Values from experiment

formula, source, cell volume V [Å³]
"Ti3Cu (P4/mmm, Z = 1, diffraction)", measured, 62.14
"MnTe (Fm-3m, Z = 4, diffraction)", measured, 213.8
"LiB3H11N (Cc, 64 atoms per cell, 200 K, diffraction)", measured, 602
"NaCl (Fm-3m, 8 atoms per cell)", measured, 173.7